Simulation summary

Formula	Symmetry	System	measured	Method	Remark	Result
Al$_7$BN$_8$	#8	electrons as charge carriers	-	r²SCAN + spin-orbit coupling	-	Seebeck coefficient S at T = 900 K and doping concentration 1e+18 cm⁻³ -550 μV/K; Seebeck coefficient S at T = 900 K and doping concentration 1e+19 cm⁻³ -354 μV/K; Seebeck coefficient S at T = 900 K and doping concentration 1e+20 cm⁻³ -174 μV/K; Seebeck coefficient S at T = 900 K and doping concentration 1e+21 cm⁻³ -68 μV/K
V$_6$Mn$_5$Ge	#71	-	-	r²SCAN	-	Ge local moment -0.07 μB
Ag$_4$Mn$_3$Te$_8$	#166	-	-	r²SCAN+rVV10	-	mean Ag Bader volume 21.7 Å³; mean Mn Bader volume 12.8 Å³; mean Te Bader volume 34.1 Å³
CsOH·3H$_2$O	#14	Sr$_{\mathrm{Cs}}$ center	-	DD-RSH-CAM	-	transition level ε(+/0) measured from the VBM 8.50 eV; donor ionization energy (+/0) 1.03 eV; acceptor ionization energy (0/-) 9.02 eV; transition level ε(0/-) measured down from the CBM 0.51 eV
Co15Ni2Sn	Cmcm	-	-	r²SCAN	-	crystallographic density D$_x$ 8.79 g/cm^3; atomisation energy per atom 4.62 eV/atom; density of states at the Fermi level 0.64 per eV per atom
Zn$_2$Mo$_3$O$_8$	#186	at T = 300 K	-	r²SCAN+U	-	median phonon MFP for thermal transport 74 nm; median speed of heat-carrying phonons 3.6 km/s; median lifetime of heat-carrying phonons 16 ps
Mg$_6$Pt$_2$Sn	#71	-	-	r²SCAN	-	C$_{abs}$/V of a small sphere in water (400–700 nm) 18 μm²/μm³; C$_{abs}$/V of a small sphere in water (700–1350 nm) 3.0 μm²/μm³
Si$_{0.56}$Zr$_{0.23}$Sr$_{0.16}$Mg$_{0.05}$O$_x$N$_y$ glass (N/(N+O) = 0.54)	-	-	-	r²SCAN+rVV10	a learned potential made the glass; this method failed its lab check; its conductivities tend to be low	Allen–Feldman thermal conductivity κ$_{AF}$ at T = 600 K 0.966 W/mK
Ag$_3$AsS$_4$	#31	-	-	HSE06 + spin-orbit coupling	-	intrinsic conductivity per unit relaxation time (σ/τ) at T = 900 K 0.00039 ×10¹⁸ per Ω m s
CrPN$_3$	#38	-	-	r²SCAN	-	mean Bader charge on chromium atoms 1.80 e; mean Bader charge on phosphorus atoms 3.60 e; mean Bader charge on nitrogen atoms -1.80 e
Ba3SrMg4F16	Cm	-	-	r²SCAN	-	d$_{NN}$(Mg–F) 1.93 Å; d$_{NN}$(Sr–F) 2.47 Å; d$_{NN}$(Ba–F) 2.58 Å
WO(Se$_2$O$_5$)(SeO$_3$)	#9	-	-	r²SCAN+rVV10	-	energy above the hull (EAH) 62 meV atom⁻¹; atomisation energy per atom 4.42 eV/atom; crystallographic density D$_x$ 5.03 g/cm^3; ΔE$_f$ with SOC -1.170 eV/atom
MgNbCuNi	#216	-	-	LDA	-	volume per atom 13.8 A^3/atom
Fe$_5$Ni$_6$Al	#71	-	-	EAM (force field)	-	bulk modulus K 118 GPa
P21/m HfSe3(001) on I-42d CuInS2(110)	-	-	-	r²SCAN+rVV10	-	work of separation 0.354 J m-2; shortest distance across the interface 2.92 Å; interfacial dipole energy -0.311 eV
Mg$_3$Si$_9$B$_{36}$C	#160	valence-band holes	-	r²SCAN + spin-orbit coupling	The undoped crystal's own electrons and holes change the coefficient by 10 μV/K or more up to 10¹⁸ per cm³ at 900 K, and the second set's often at heavier doping and lower temperature too. Those values hang on the gap, and on giving electrons and holes the same relaxation time. r2SCAN usually makes a gap too narrow. HSE06 gives these bands a gap of 1.64 eV	maximum PF/τ at 300 K 11 ×10¹⁰ W/(m K² s); maximum PF/τ at 600 K 20 ×10¹⁰ W/(m K² s); maximum PF/τ at 900 K 27 ×10¹⁰ W/(m K² s)
BiFeTaO$_6$	#102	-	-	r²SCAN+U	-	electron occupation of the 5d subshell per tantalum atom 2.3; centroid of the occupied Ta 5d PDOS (E$_F$ = 0) -4.62 eV; electron occupation of the 2p subshell per oxygen atom 5.0; centroid of the occupied O 2p PDOS (E$_F$ = 0) -3.46 eV
Pd on InAs(110)	-	-	-	r²SCAN with HSE06 band edges	this method failed a lab check: a barrier's change between two contacts on one III–V crystal; this method failed a lab check: a barrier's change between two nitrides or other such compounds on Si or Ge	barrier height Φ$_{Bn}$ -0.320 eV; barrier height Φ$_{Bp}$ 0.570 eV
monoclinic potassium barium uranium selenide K2Ba2USe6	C2/m	-	-	r²SCAN+rVV10	-	energy above the hull (EAH) 88 meV atom⁻¹; atomisation energy per atom 4.27 eV/atom; crystallographic density D$_x$ 4.53 g/cm^3; ΔE$_f$ with SOC -1.696 eV/atom
BaCuP	I41md	-	-	PET-OMat-S (machine-learned potential)	-	softest optical mode frequency at q = 0 (negative if unstable) 64.73 cm⁻¹
FrPaO$_3$	#221	-	-	r²SCAN	-	energy above the hull (EAH) 0.0 meV atom⁻¹; crystallographic density D$_x$ 9.41 g/cm^3; ΔE$_f$ with SOC -3.227 eV/atom
ordered CuAlTe$_{1.5}$S$_{0.5}$	#5	Cu$_{\mathrm{Al}}$ center, in the growth environment that most promotes this defect	-	r²SCAN+rVV10 with HSE06 band edges	further charges may be stable	formation energy with the Fermi level at midgap 0.24 eV
Co$_2$Zn$_3$Si	#227	-	-	r²SCAN	-	mean Bader charge on cobalt atoms -0.50 e; mean Bader charge on zinc atoms 0.22 e; mean Bader charge on silicon atoms 0.34 e
Pb$_2$VO(PO$_4$)$_2$	#14	-	-	r²SCAN+U	-	effective mass of electrons 25.00 m0
Ti2Co2BiSb	Pm	-	-	r²SCAN	-	energy above the hull (EAH) 2 meV atom⁻¹; atomisation energy per atom 4.40 eV/atom; crystallographic density D$_x$ 8.71 g/cm^3; ΔE$_f$ with SOC -0.439 eV/atom
Y$_3$Mg$_2$Zn	#123	-	-	r²SCAN	-	Y 4d partial density of states at the Fermi level per eV per Y atom 1.22; Zn 3d partial density of states at the Fermi level per eV per Zn atom 0.024
LaSnS$_3$	#62	-	-	r²SCAN	-	DOS at E$_F$ 0.30 per eV per atom
Ca$_3$SiO$_5$	#215	-	Ca3SiO5 (phase not stated): density 3.16 g/cm³	HSE06	-	crystallographic density D$_x$ 3.075 g/cm^3; mean NN distance 1.974 Å; lattice parameter along the a axis 4.977 Å; mean distance between the calcium site and the 6 closest atoms 2.419 Å
Li$_2$CdGe	#216	-	-	r²SCAN	-	enthalpy of formation -0.32 eV/atom
SiC	#65	-	SiC (3C (zinc blende), F-43m): highest zone-centre phonon 797.5 cm⁻¹ (292 K, FTIR reflectance)	PET-MAD-S 1.6+D3(BJ) (machine-learned potential)	without LO-TO splitting	highest phonon wavenumber at q = 0 (without LO–TO splitting) 1443 cm⁻¹
Ag$_3$Al$_4$	#166	-	-	r²SCAN	-	spectral width of the hyperbolic regime 0.00 eV; average interband ε₂ between 800 and 2500 nm 58
TiAs	P-6m2	-3% biaxial strain in the (0001) plane, other dimensions held	-	r²SCAN	-	mean NN distance 2.570 Å; d$_{min}$(As–first shell) 2.570 Å; largest As–ligand distance in the first coordination shell 2.570 Å